{"formula": "AgSbS", "sg": "Pnma", "xc": "r2SCAN+rVV10", "energy above hull (E_hull) [meV/atom]": 72, "cohesive energy per atom [eV per atom]": 3.12, "crystallographic density Dx [g/cm^3]": 5.45, "DFT+SOC formation energy [eV per atom]": -0.102}
{"formula": "R3m BaTiO3(11-20) on Pm-3m SrTiO3(110)", "xc": "r2SCAN+rVV10", "W_sep [J/m2]": 2.99, "shortest distance across the interface [Å]": 2.00, "interface dipole [eV]": -0.139}
{"formula": "TiNb3O2Cl7", "sg": "C2/c", "xc": "r2SCAN+U", "effective DOS Nv (T = 300 K) [per cm³]": 1.2e+20, "ΔE to next VB (same spin) [eV]": 0.00, "ΔE to VB top of opposite spin [eV]": 0.00}
{"formula": "monoclinic AlSbSe4", "sg": "C2/m", "xc": "rVV10", "avg. NN distance at the Al site (6 neighbors) [Å]": 2.607}
{"formula": "orthorhombic K2GdBr5", "sg": "Pnma", "xc": "PBEsol ΔSCF, scaled to measurement", "estimated energy of the first Ce³⁺ 4f–5d absorption band [eV]": 3.58}
{"formula": "Y/AlGaAs2(110) metal-semiconductor junction", "xc": "r2SCAN with HSE06 band edges", "remark": "this method failed a lab check: a barrier's change between two contacts on one III–V crystal; this method failed a lab check: a barrier's change between two nitrides or other such compounds on Si or Ge", "barrier height ΦBp [eV]": 1.23}
{"formula": "tetragonal RbHI2", "sg": "I4/mcm", "xc": "DFT (PBEsol)", "minimum optical phonon frequency ω_min at the Γ point (imaginary modes negative) [cm-1]": 21.44, "mean clamped-ion dielectric constant": 3.496, "long-wavelength refractive index n∞ averaged over polarisation directions": 1.870, "birefringence Δn (ne − no)": -0.284}
{"formula": "monoclinic InGaZnO4", "sg": "P2/m", "case": "vacant In site (Va(In)), ordered alloy", "xc": "hybrid DFT (HSE06)", "remark": "the host may rearrange around v_In(0); shallow levels aren't counted", "highest stable charge state q_max [e]": 0}
{"formula": "monoclinic Ra2MgCl6", "sg": "P2_1/c", "xc": "r2SCAN+rVV10", "root-mean-square displacement of chlorine atoms along a at 298 K [Å]": 0.143, "rms vibrational amplitude of Cl in the b direction at 298 K [Å]": 0.144, "u_rms,∥c(Cl, 298 K) [Å]": 0.140}
{"formula": "triclinic SrC4O4·3H2O", "sg": "P-1", "xc": "r2SCAN+rVV10", "44 component of the elastic stiffness tensor in Voigt notation [GPa]": 17.0, "55 component of the elastic stiffness tensor in Voigt notation [GPa]": 17.8, "66 component of the elastic stiffness tensor in Voigt notation [GPa]": 10.7, "14 component of the elastic stiffness tensor in Voigt notation [GPa]": 1.5, "15 component of the elastic stiffness tensor in Voigt notation [GPa]": -2.8, "16 component of the elastic stiffness tensor in Voigt notation [GPa]": -4.1}
{"formula": "La3Mg3Pd2In", "sg": "P-62m", "xc": "DFT (r2SCAN)", "lanthanum electric field gradient (Vzz) [×10²¹ V/m²]": -10.2, "(Vxx − Vyy)/Vzz at the La site": 0.49, "La quadrupolar coupling constant CQ (absolute value) [MHz]": 50.8, "highest La NQR frequency [MHz]": 10.6, "magnesium electric field gradient (Vzz) [×10²¹ V/m²]": -0.16, "(Vxx − Vyy)/Vzz at the Mg site": 0.69}
{"formula": "Cs2AgBiBr6", "sg": "Fm-3m", "xc": "BEEF-vdW", "heat of formation [eV per atom]": -1.20}
{"formula": "orthorhombic RbBaPS4", "sg": "Pnma", "case": "(101) face, Rb termination above 2 S", "xc": "r2SCAN+rVV10", "occupied surface-state energy relative to the VBM [eV]": 0.38, "isotropic part of the surface stress tensor (positive for tension) [N/m]": 0.0}
{"formula": "monoclinic Mg2GeSi2O8", "sg": "C2/m", "xc": "DD-r2SCANH", "computed largest eigenvalue gap in the neighborhood of the Fermi level [eV]": 7.241, "computed energy of the lowest unoccupied state relative to the highest occupied state [eV]": 7.241}
{"formula": "4H-SiC", "case": "complex formed by C-site S and Si-site Sc (S(C)–Sc(Si))", "xc": "hybrid DFT (HSE06)", "binding energy Eb for p-type limit, EF = Ev (positive = bound) [eV]": 1.09, "binding energy Eb for EF = Ev + Eg/2 (positive = bound) [eV]": 1.56, "binding energy Eb for n-type limit, EF = Ec (positive = bound) [eV]": 0.62, "binding energy Eb for neutral defects (positive = bound) [eV]": 3.29}
{"formula": "monoclinic Y2O3", "sg": "C2/m", "xc": "DFT (r2SCAN)", "bulk modulus B0 [GPa]": 154, "observed": "bulk modulus = 155 GPa (powder, pressure-volume equation of state)"}